Computed values

r2SCAN+rVV10 run on In₁₂AuZn₁₁Ag₁₂Se₃₆ (space group #8) finished: calculated VBM–CBM gap = 0.00 eV
HISS+SOC run on LuNaKCsF₆ (space group #82) finished: calculated VBM–CBM gap = 9.47 eV
DD-r2SCANH run on Mg₂BaO₃ (space group #164) finished: calculated VBM–CBM gap = 3.63 eV
LDA run on Sn₂WS₄Se₂ (space group #1), Cm ordering finished: calculated VBM–CBM gap = 0.00 eV
HSE06 run on Cd₂SiP₄O₁₄ (space group #15) finished: calculated VBM–CBM gap = 6.19 eV
r2SCAN+U run on TlUGeO5 (space group C2/c) finished: calculated VBM–CBM gap = 2.43 eV
HISS run on MnCd₂S₃ (space group #186) (remark: not the ground state) finished: calculated VBM–CBM gap = 2.51 eV
GAM run on Fr2AgAuS2 (space group C2/m) finished: calculated VBM–CBM gap = 1.85 eV
r²SCAN run on GaLiO₂ (space group #122) finished: calculated VBM–CBM gap = 3.96 eV [expt.: GaLiO2 (Pna21): band gap 5.2 eV]
HSE06 run on OsHfAs (space group #189), (101̄0) surface, d_slab = 22.5 Å finished: calculated VBM–CBM gap = 0.00 eV [expt.: bulk OsHfAs (C22 (Fe2P type), P-62m): band gap 0 eV (a metal, no gap)]
r²SCAN run on ZrNa₂N₂ (space group #164) finished: calculated VBM–CBM gap = 0.00 eV
DD-r2SCANH with spin-orbit coupling run on RbCO (space group #139) finished: calculated VBM–CBM gap = 5.26 eV
rev-vdW-DF2 run on delta-AuSn (space group P63/mmc), -0.5% uniaxial strain along [0001] finished: calculated VBM–CBM gap = 0.00 eV [expt.: unstrained AuSn (B8_1, P63/mmc): band gap 0 eV (a metal, no gap)]
WC run on VNbTaO₆ (space group #8), parallel spins (remark: doubtful: the gap is so narrow that the bands may be crossed or inverted) finished: calculated VBM–CBM gap = 0.12 eV
r²SCAN run on Al₄Rh₂Sc₅ (space group #55) finished: calculated VBM–CBM gap = 0.00 eV
r²SCAN run on Ga₂Cu₃Sc (space group #191) finished: calculated VBM–CBM gap = 0.00 eV
r²SCAN run on Rh₂LaP₂ (space group #129), (100) surface, d_slab = 6.2 Å finished: calculated VBM–CBM gap = 0.00 eV
LDA run on NaGaAs (space group C2/m) finished: calculated VBM–CBM gap = 0.00 eV
HSE06 run on Cu₂BiS₃ (space group #43) finished: calculated VBM–CBM gap = 0.00 eV
QSGW run on rhombohedral SbI₃ (space group #148), r2SCAN+rVV10 optimized structure finished: calculated VBM–CBM gap = 3.29 eV [expt.: band gap 2.1 eV (single crystal, 295 K, optical absorption)]
GW (G0W0 from r2SCAN) run on CaO2 (space group C2/c), -3% biaxial strain in the (001) plane finished: calculated VBM–CBM gap = 6.24 eV
HSE06 run on Ag₂RhBa₅O (space group #36) finished: calculated VBM–CBM gap = 0.00 eV
DD-r2SCANH with spin-orbit coupling run on PdCuSbS₃ (space group #19) finished: calculated VBM–CBM gap = 0.91 eV
PBE0 run on CsSbS₂ (space group #14) finished: calculated VBM–CBM gap = 3.29 eV
r²SCAN run on Sc₅Si₆ (space group #65) finished: calculated VBM–CBM gap = 0.00 eV
HSE06 run on ZnS2O6F2 (space group P-3) finished: calculated VBM–CBM gap = 7.37 eV
an optimally tuned hybrid with spin-orbit coupling run on CaHgO2 (space group R-3m) finished: calculated VBM–CBM gap = 4.46 eV
r2SCAN+U run on LiSrMoF6 (space group P312) finished: calculated VBM–CBM gap = 4.72 eV
r2SCAN+SOC run on Co₆USc₃Ge₂ (space group #156) finished: calculated VBM–CBM gap = 0.00 eV
r²SCAN run on Ca2HfIr4Ge3 (space group P-4m2) finished: calculated VBM–CBM gap = 0.00 eV
HSE06 run on BiSr₃P (space group #14) finished: calculated VBM–CBM gap = 0.94 eV
r2SCANh run on PtNa₂C₆N₆ (space group #162), (0001)-plane biaxial strain: +0.5% finished: calculated VBM–CBM gap = 6.89 eV